AuSn (No. 11); DFT-r2SCAN; highest mode slope: 4.1 cm-1/GPa; highest mode Gruneisen parameter: 2.30; least Gruneisen parameter of modes from 50 cm-1: 2.1; bulk modulus: 76 GPa
CuMnCrS4 (Imma); DFT-r2SCAN; highest mode slope: 7.1 cm-1/GPa; highest mode Gruneisen parameter: 1.69; least Gruneisen parameter of modes from 50 cm-1: 0.1; bulk modulus: 93 GPa
AlBi2Ga (No. 160); r2SCAN+rVV10; highest mode slope: 7.5 cm-1/GPa; highest mode Gruneisen parameter: 1.18; least Gruneisen parameter of modes from 50 cm-1: 1.0; bulk modulus: 46 GPa
inverse perovskite barium lithium fluoride; DFT-r2SCAN; highest mode slope: 9.1 cm-1/GPa; highest mode Gruneisen parameter: 1.93; least Gruneisen parameter of modes from 50 cm-1: 1.21; bulk modulus: 80 GPa; vs experiment: bulk modulus = 75.9 GPa (powder, equation of state from high-pressure diffraction)
Ba3O7Sn2 (No. 139); DFT-r2SCAN; highest mode slope: 7.4 cm-1/GPa; highest mode Gruneisen parameter: 1.41; least Gruneisen parameter of modes from 50 cm-1: 0.37; bulk modulus: 125 GPa
rock-salt gadolinium monotelluride; r2SCAN+rVV10; highest mode slope: 4.4 cm-1/GPa; highest mode Gruneisen parameter: 1.90; least Gruneisen parameter of modes from 50 cm-1: 1.9; bulk modulus: 65 GPa
CuAlTeSe (I212121); DFT-r2SCAN; highest mode slope: 6.2 cm-1/GPa; highest mode Gruneisen parameter: 1.13; least Gruneisen parameter of modes from 50 cm-1: -1.3; bulk modulus: 62 GPa
cesium enneachlorodithallate(III) (Cs3Tl2Cl9) (No. 167); r2SCAN+rVV10; highest mode slope: 9.9 cm-1/GPa; highest mode Gruneisen parameter: 0.66; least Gruneisen parameter of modes from 50 cm-1: 0.52; bulk modulus: 18 GPa
YGG (YGG); DFT-r2SCAN; highest mode slope: 4.8 cm-1/GPa; highest mode Gruneisen parameter: 1.13; least Gruneisen parameter of modes from 50 cm-1: 0.7; bulk modulus: 176 GPa; vs experiment: bulk modulus = 175 GPa (garnet, single crystal, from measured elastic constants, Brillouin scattering)